Zr2AlN (R-3m) / PBEsol / lowest zone-center optical phonon frequency (negative if imaginary): 143.0 cm-1 / direction-averaged CLTE at 300 K: 7.417 ppm/K / macroscopic Grüneisen parameter at 300 K: 1.474 / C_P(T = 300 K): 86.76 J/(mol K) / absolute entropy at 298.15 K: 95.76 J/(mol K)
Zr2N2S (P-3m1) / PET-OMAD-S (machine-learned potential) / lowest zone-center optical phonon frequency (negative if imaginary): 160.3 cm-1 / direction-averaged CLTE at 300 K: 7.108 ppm/K / basal-plane linear expansion coefficient α_⊥ at 300 K: 5.877 ppm/K / linear thermal expansion coefficient parallel to the c axis at 300 K: 9.572 ppm/K / macroscopic Grüneisen parameter at 300 K: 1.515 / C_P(T = 300 K): 98.20 J/(mol K)
LaNiBN (P4/nmm) / r²SCAN / lowest zone-center optical phonon frequency (negative if imaginary): 118.5 cm-1 / direction-averaged CLTE at 300 K: 10.95 ppm/K / macroscopic Grüneisen parameter at 300 K: 1.979 / C_P(T = 300 K): 83.56 J/(mol K) / absolute entropy at 298.15 K: 92.28 J/(mol K)
YFe2Si2 (I4/mmm) / PET-OMAD-S (machine-learned potential) / lowest zone-center optical phonon frequency (negative if imaginary): 158.5 cm-1 / direction-averaged CLTE at 300 K: 8.328 ppm/K / macroscopic Grüneisen parameter at 300 K: 1.437 / C_P(T = 300 K): 108.75 J/(mol K) / absolute entropy at 298.15 K: 118.85 J/(mol K)
InSc (P4/mmm) / PBEsol / lowest zone-center optical phonon frequency (negative if imaginary): 163.9 cm-1 / direction-averaged CLTE at 300 K: 14.07 ppm/K / basal-plane linear expansion coefficient α_⊥ at 300 K: 15.70 ppm/K / linear thermal expansion coefficient parallel to the c axis at 300 K: 10.80 ppm/K / macroscopic Grüneisen parameter at 300 K: 1.657 / C_P(T = 300 K): 50.08 J/(mol K)
Mg3Ga (Pm-3m) / r²SCAN / lowest zone-center optical phonon frequency (negative if imaginary): 143.5 cm-1 / direction-averaged CLTE at 300 K: 23.48 ppm/K / macroscopic Grüneisen parameter at 300 K: 1.719 / C_P(T = 300 K): 98.24 J/(mol K) / absolute entropy at 298.15 K: 133.52 J/(mol K)
Be5Ti (P6/mmm) / PET-OMAD-S (machine-learned potential) / lowest zone-center optical phonon frequency (negative if imaginary): 286.5 cm-1 / direction-averaged CLTE at 300 K: 10.02 ppm/K / basal-plane linear expansion coefficient α_⊥ at 300 K: 7.932 ppm/K / linear thermal expansion coefficient parallel to the c axis at 300 K: 14.19 ppm/K / macroscopic Grüneisen parameter at 300 K: 1.186 / C_P(T = 300 K): 101.58 J/(mol K)
orthorhombic PbCl2 / PET-OMAD-S (machine-learned potential) / lowest zone-center optical phonon frequency (negative if imaginary): 23.17 cm-1 / direction-averaged CLTE at 300 K: 24.25 ppm/K / macroscopic Grüneisen parameter at 300 K: 1.171 / C_P(T = 300 K): 74.55 J/(mol K) / absolute entropy at 298.15 K: 136.11 J/(mol K); vs measured: linear thermal expansion coefficient = 31 10⁻⁶/K (293 to 393 K), heat capacity = 77.28 J/(mol K), standard entropy = 136 J/(mol K) (orthorhombic)
PbAg2Se2 (P-3m1) / PBEsol / lowest zone-center optical phonon frequency (negative if imaginary): 51.30 cm-1 / direction-averaged CLTE at 300 K: 20.12 ppm/K / basal-plane linear expansion coefficient α_⊥ at 300 K: 28.08 ppm/K / linear thermal expansion coefficient parallel to the c axis at 300 K: 4.195 ppm/K / macroscopic Grüneisen parameter at 300 K: 2.180 / C_P(T = 300 K): 127.35 J/(mol K)
W3V (P4/mmm) / PET-OMAD-S (machine-learned potential) / lowest zone-center optical phonon frequency (negative if imaginary): 147.0 cm-1 / direction-averaged CLTE at 300 K: 5.328 ppm/K / macroscopic Grüneisen parameter at 300 K: 1.656 / C_P(T = 300 K): 94.12 J/(mol K) / absolute entropy at 298.15 K: 123.56 J/(mol K)
scheelite-type BaMoO4 (I41/a) / r²SCAN / lowest zone-center optical phonon frequency (negative if imaginary): 76.98 cm-1 / direction-averaged CLTE at 300 K: 11.94 ppm/K / macroscopic Grüneisen parameter at 300 K: 1.186 / C_P(T = 300 K): 117.42 J/(mol K) / absolute entropy at 298.15 K: 149.28 J/(mol K); vs measured: linear thermal expansion coefficient = 8.53 10⁻⁶/K (powder, 298 to 1273 K, high-temperature X-ray diffraction), heat capacity = 118.4 J/(mol K) (298.15 K, low-temperature calorimetry), standard entropy = 36.3 cal/(mol K) (298 K)
Ag3Ge (Pm-3m) / PET-OMAD-S (machine-learned potential) / lowest zone-center optical phonon frequency (negative if imaginary): 82.04 cm-1 / direction-averaged CLTE at 300 K: 22.81 ppm/K / macroscopic Grüneisen parameter at 300 K: 2.817 / C_P(T = 300 K): 103.28 J/(mol K) / absolute entropy at 298.15 K: 182.48 J/(mol K)
Ga2AlSbAs2 (Cm) / r²SCAN / lowest zone-center optical phonon frequency (negative if imaginary): 69.94 cm-1 / direction-averaged CLTE at 300 K: 5.432 ppm/K / macroscopic Grüneisen parameter at 300 K: 0.701 / C_P(T = 300 K): 138.54 J/(mol K) / absolute entropy at 298.15 K: 195.30 J/(mol K)
AgGa3As2Se2 (P-4m2) / r²SCAN / lowest zone-center optical phonon frequency (negative if imaginary): 30.06 cm-1 / direction-averaged CLTE at 300 K: 6.633 ppm/K / macroscopic Grüneisen parameter at 300 K: 0.782 / C_P(T = 300 K): 188.96 J/(mol K) / absolute entropy at 298.15 K: 292.80 J/(mol K)
YZr3N4 (Pm-3m) / PBEsol / lowest zone-center optical phonon frequency (negative if imaginary): 192.4 cm-1 / direction-averaged CLTE at 300 K: 6.672 ppm/K / macroscopic Grüneisen parameter at 300 K: 1.804 / C_P(T = 300 K): 162.24 J/(mol K) / absolute entropy at 298.15 K: 151.68 J/(mol K)
Ta2MoSi6 (C222) / PBEsol / lowest zone-center optical phonon frequency (negative if imaginary): 127.1 cm-1 / direction-averaged CLTE at 300 K: 6.943 ppm/K / macroscopic Grüneisen parameter at 300 K: 1.631 / C_P(T = 300 K): 197.73 J/(mol K) / absolute entropy at 298.15 K: 202.05 J/(mol K)